wurtzite CdTe (space group P63mc)
functional: PBEsol+D3(BJ)
min. optical phonon freq. at Γ (imag. as negative): 20.66 cm^-1

(100) tetragonal Tb3Al2 surface (space group P42/mnm, no. 136), terminated by half a layer of Tb, with 2 Al beneath
functional: DFT-r2SCAN
surface energy: 1.17 J m⁻²

YMn2C2 (space group Fddd)
functional: DFT-r2SCAN
calculated VBM–CBM gap: 0.00 eV

tetragonal NdVO4 (space group I41/amd, no. 141), calculated at 600 K
functional: DFT-r2SCAN
Λ_median of heat-carrying phonons: 19 nm
median phonon group velocity (heat-carrying modes): 3.5 km s⁻¹
τ_median of heat-conducting phonons: 5.3 ps

CrVO4-type InPO4 (space group Cmcm, no. 63), valence-band holes
functional: HSE06+SOC
maximum S²σ/τ at 300 K: 5.1 ×10¹⁰ W/(m K² s)
maximum S²σ/τ at 600 K: 18 ×10¹⁰ W/(m K² s)
maximum S²σ/τ at 900 K: 31 ×10¹⁰ W/(m K² s)

orthorhombic CsTmZnSe3 (space group Cmcm, no. 63), antisite Tm on the Zn sublattice
functional: r²SCAN+rVV10 with HSE06 band edges
remark: further charges may be stable
non-4f unpaired-electron count for net charge +1: 0.00
non-4f unpaired-electron count for net charge 0: 1

TaW (space group Cmmm)
functional: DFT-r2SCAN
calculated VBM–CBM gap: 0.00 eV

tetragonal HfO2(100) deposited on rhombohedral Fe2O3(01-12)
functional: r²SCAN+rVV10 with HSE06 band edges
VBO (HfO2 − Fe2O3): -0.75 eV
CBO (HfO2 − Fe2O3): 2.11 eV

orthorhombic Ni2CoS4 (space group Imma, no. 74)
functional: DFT-r2SCAN
g(E_F): 0.44 per eV per atom

rhombohedral Bi14Te13S8 (space group R-3, no. 148)
functional: r²SCAN+rVV10
E_exf: 17.3 meV Å⁻²
E_exfoliation: 54 meV/atom
monolayer ionization energy: 5.68 eV

rhombohedral RbTbSe2(10-11) with an orthorhombic Ca2SiO4(100) overlayer
functional: r²SCAN+rVV10
interface separation energy: 0.64 J m⁻²
shortest interatomic distance across the interface: 2.72 angstrom
interface dipole potential step ΔV: -0.13 eV

tetragonal Hf2AgAu3 (space group P4mm, no. 99)
functional: DFT-r2SCAN
magnitude of the Hf spin magnetic moment with spin-orbit coupling: 0.14 Bohr magnetons

(101) tetragonal NbCuGa2 surface (space group P4/mmm, no. 123)
functional: DFT-r2SCAN
vacuum work function: 4.30 eV

K3NaSi4 (space group P21/c)
functional: DFT-r2SCAN
dimensionless Fröhlich coupling strength for electrons: 1.82
polaron binding energy for electrons: 34 meV
Fröhlich coupling constant α for holes: 3.12
hole polaron binding energy: 61 meV
mean energy of the longitudinal polar phonons: 18 meV

rhombohedral KTe3O6F (space group R-3, no. 148)
functional: r²SCAN+rVV10
volume: 16.0 Å3/atom
experiment: volume = 16.26 Å³/atom (diffraction)

tetragonal Ca4Zn (space group I4/mmm, no. 139)
functional: AM05
volume: 32.5 Å3/atom